Calculated properties

compound & symmetry & case & expt. & functional & result \\
\hline
δ-Ga$_3$Ni$_5$ & - & - & volume 11.92 Å³/atom (diffraction) & LDA & atomic volume 11.1 Å^3/atom \\
tetragonal CrLiH$_4$ & I4$_1$/amd & - & - & HSE06 & computed electronic band gap 0.00 eV \\
ScHf2NiIr2Al3 & Amm2 & - & - & r2SCAN & DOS at E$_F$ with SOC 0.53 per eV per atom; cohesive energy E$_c$ including the spin-orbit interaction 5.81 eV/atom \\
ThCr2Si2-type SrCo2Si2 & I4/mmm & - & - & r2SCAN & basal-plane ρ$_e$-ph at 300 K 17.85 micro-ohm cm; c-axis electron-phonon resistivity at 300 K 11.99 micro-ohm cm; electron-phonon coupling constant λ 0.179; electronic MFP λ$_e$ (T = 300 K) 13.70 nm \\
orthorhombic VTa$_2$Si$_6$ & C222 & - & - & r2SCAN & real part of the dielectric function at 633 nm 21; ε$_2$ at 633 nm 18 \\
HfP2O7 & Pnnm & - & - & r2SCAN & atomic volume 15.5 Å^3/atom \\
CS2 & Cmce & at 1 GPa & - & HSE06+D3 & computed lowest direct bandgap 3.862 eV \\
La2ZnO4 & C2/m & electrons & - & HSE06 with spin–orbit coupling & thermoelectric power at 600 K and a carrier density of 1e+18 cm⁻³ -504 uV/K; thermoelectric power at 600 K and a carrier density of 1e+19 cm⁻³ -308 uV/K; thermoelectric power at 600 K and a carrier density of 1e+20 cm⁻³ -132 uV/K \\